DFT results

Q: What does PBEsol+DMFT give for TaVCN (P6$_3$mc, #186)?
A: The largest lasting magnetic moment of any d shell in the paramagnetic regime is 0.240 Bohr magnetons, the max. instantaneous d moment is 1.776 Bohr magnetons and the effective mass enhancement is 1.262.

Q: What does r2SCAN+rVV10 give for Cs$_2$PdBr$_3$F (Amm2, #38)?
A: The electron effective mass is 1.00 m_e.

Q: What does HSE06 hybrid DFT give for pyromorphite (lead chloride phosphate)?
A: The optical permittivity ε$_{opt}$ is 3.85.

Task: estimate the r2SCAN+rVV10 shifted to the HSE06 gap result for WSe2 (P-6m2).
Answer: ordinary refractive index at 589 nm 4.62 and index of refraction along c at a wavelength of 589 nm 3.19
In experiments on WSe2 (P63/mmc), the refractive index is 3.99 (at 1550 nm, in the basal plane, spectroscopic ellipsometry) and the refractive index is 4.5 (at 589 nm, only one index listed).

Q: What does r2SCAN meta-GGA give for Np$_2$TcIr$_3$P$_4$ (P$\bar{4}$m2, #115)?
A: The plasma frequency is 2.75 eV, the rms electron group velocity at E$_F$ is 3.76 ×10⁵ m/s, the ρλ is 26.5 ×10⁻¹⁶ Ω m², the lowest free-carrier plasma energy is 1.33 eV, the maximum plasma energy ħω_p is 3.23 eV and the ρλ product along the best axis is 19.6 ×10⁻¹⁶ Ω m².

Q: What does vdW-DF2 give for Sr$_2$Ir$_2$InSi (P4mm, #99)?
A: The formation energy from the elements is -0.54 eV atom⁻¹.

Q: What does r2SCAN meta-GGA give for AgNbSe₃ (Cmcm, #63)?
A: The lowest zone-center optical phonon frequency (negative if imaginary) is 27.59 cm^-1.

Q: What does PBEsol+DMFT at 600 K with a fixed double counting give for ZrFeSi (Pnma, #62) (double counting: fixed, bands: pbesol, kelvin: 600)?
A: The percentage of magnetic-ion-derived states at the poorer edge of the DMFT gap E$_g$, reported as 0 if E$_g$ is zero or set by a wide band is 0.00 %.

Task: estimate the r2SCAN+rVV10 and r2SCAN result for Ca$_6$Se$_5$S (C2/m, #12).
Answer: Fröhlich polaron coupling constant for holes 1.67, binding energy E$_{pol}$ of a hole polaron 60 meV, hole polaron effective mass 1.0 m_e and average LO phonon energy 35 meV

Task: estimate the r2SCAN meta-GGA result for TiGaAl$_2$ (P4/mmm, #123).
Answer: formation energy from the elements -0.39 eV atom⁻¹

Q: What does DFT (PBEsol) give for Sc$_2$Zr$_2$O$_7$ (Fd$\bar{3}$m, #227)?
A: The Voigt–Reuss–Hill shear modulus is 81.81 GPa, the VRH Young's modulus is 212.3 GPa, the elastic stiffness constant C$_{11}$ is 332.7 GPa, the elastic stiffness constant C$_{12}$ is 96.30 GPa and the elastic stiffness constant C$_{44}$ is 63.71 GPa.

Task: estimate the r2SCAN meta-GGA result for FeCo$_5$ (P$\bar{6}$2m, #189).
Answer: iron 3d density of states at the Fermi energy per eV per iron atom 1.12 and cobalt 3d density of states at the Fermi energy per eV per cobalt atom 0.99

Task: estimate the r2SCAN+U result for Co$_2$MnPaO$_6$ (P1, #1).
Answer: magnitude of m$_s$(Co) with SOC 2.53 Bohr magnetons, magnitude of m$_s$(Mn) with SOC 3.37 Bohr magnetons and total spin magnetic moment with spin-orbit coupling 4.00 μB per formula unit

Q: What does r2SCAN meta-GGA give for La$_4$Ru$_2$Zn (R$\bar{3}$m, #166)?
A: The number of 3d electrons per zinc atom in filled states is 9.9 and the centre of gravity of the occupied Zn 3d states with respect to the Fermi energy is -7.47 eV.

Q: What does r2SCAN meta-GGA give for Ca$_2$Au$_5$Zn$_5$ (Pmmm, #47)?
A: The average Bader volume of Ca is 14.2 Å3, the average Bader volume of Au is 23.3 Å3 and the average Bader volume of Zn is 15.8 Å3.

Task: estimate the r2SCAN meta-GGA result for Ca2Mg3Au2Ga (Cm).
Answer: real part of the dielectric function at 633 nm -7.0 and ε″(633 nm) 15

Task: estimate the r2SCAN+rVV10 result for SrIn2As2 (P63/mmc).
Answer: formation energy from the elements -0.80 eV atom⁻¹

Task: estimate the r2SCAN+U+rVV10 result for FeSn$_2$(BO$_3$)$_2$ (C2/m, #12).
Answer: elastic constant C$_{46}$ 4.8 GPa

Q: What does HSE06 + spin-orbit coupling give for the ZnSe$_{0.5625}$S$_{0.4375}$/Zn$_{0.4375}$Cd$_{0.5}$Mg$_{0.0625}$S$_{0.9375}$Se$_{0.0625}$ heterojunction (substrate: GaAs(001))?
A: The conduction band offset E$_c$(Zn0.4375Cd0.5Mg0.0625S0.9375Se0.0625) − E$_c$(ZnSe0.5625S0.4375) is -0.446 eV, the valence band offset E$_v$(ZnSe0.5625S0.4375) − E$_v$(Zn0.4375Cd0.5Mg0.0625S0.9375Se0.0625) is 0.471 eV, the calculated bandgap of ZnSe0.5625S0.4375 is 2.54 eV and the calculated bandgap of Zn$_{0.4375}$Cd$_{0.5}$Mg$_{0.0625}$S$_{0.9375}$Se$_{0.0625}$ is 2.57 eV.

Q: What does r2SCAN+rVV10 give for Ag$_2$InGaTe$_2$Se$_2$ (C2, #5)?
A: The calculated smallest same-k valence-to-conduction gap with SOC is 0.51 eV.

Q: What does PBE0 give for the (Ti$_{Ga}$–In$_{Ga}$) defect complex in monoclinic gallium sesquioxide?
A: The association energy (energy released on pairing) for In$_{Ga}^{0}$ + Ti$_{Ga}^{+1}$ → (In$_{Ga}$-Ti$_{Ga}$)$^{+1}$ is 0.03 eV and the association energy (energy released on pairing) for In$_{Ga}^{0}$ + Ti$_{Ga}^{0}$ → (In$_{Ga}$-Ti$_{Ga}$)$^{0}$ is 0.01 eV.

Q: What does r2SCAN+rVV10 give for LiSn$_3$Te$_4$ (I4/mmm, #139)?
A: The rigidity modulus is 20 GPa and the modulus of elasticity in tension is 53 GPa.

Q: What does r2SCAN+rVV10 give for K2AgI4 (P21/m)?
A: The average volume per atom is 38.1 Å³ per atom.

Task: estimate the r2SCAN with HSE06 band edges result for a vacancy on the potassium sublattice in KP₃Zn₄ (R3̄m, #166).
Answer: acceptor ionization energy (0/-1) 0.01 eV and (0/-1) acceptor level below the conduction band 1.19 eV